Simulation summary

With r2SCAN+rVV10, we obtain for orthorhombic Tl5GeTe4Br2 [No. 38] a mean atomic volume of 36 Å³ per atom. Calculations on ScAgSeTe [R-3m] (at 1 GPa) with DFT (LDA) yield a mean atomic volume of 23 Å³ per atom. With DFT-r2SCAN, we obtain for CdBiSbTe [R3m] a mean atomic volume of 40 Å³ per atom. Calculations on hexagonal La3BeTiS7 [No. 173] with DFT-r2SCAN yield a mean atomic volume of 22 Å³ per atom. With DFT-PBEsol, we obtain for antiperovskite Ba3SnO [Pm-3m] a mean atomic volume of 31 Å³ per atom. When it is measured, the volume is 32.34 Å³/atom (diffraction). With DFT-PBEsol, we obtain for orthorhombic In4PAsSb2 [No. 40] a mean atomic volume of 31 Å³ per atom. Calculations on monoclinic Y2Mn4Ga3C3 [No. 5] with DFT-r2SCAN yield a mean atomic volume of 14 Å³ per atom. With MACE-MPA-0 (machine-learned potential), we obtain for KYTe2 [R-3m] a mean atomic volume of 36 Å³ per atom. Calculations on beta-trisilicon tetranitride (uniaxial strain ε = -2.25% along [11-20]) with DFT (LDA) yield a mean atomic volume of 10 Å³ per atom. Experimentally, unstrained Si3N4 (P63/m) has a volume of 10.39 Å³/atom (150 K, diffraction). With DFT-PBEsol, we obtain for Pb2CdSnTe4 [P4/mmm] a mean atomic volume of 31 Å³ per atom. With DFT-r2SCAN, we obtain for orthorhombic La2Pd3Al9 [No. 63] a mean atomic volume of 18 Å³ per atom. With DFT-r2SCAN, we obtain for monoclinic Ca2Cd3Se4Te [No. 8] a mean atomic volume of 25 Å³ per atom.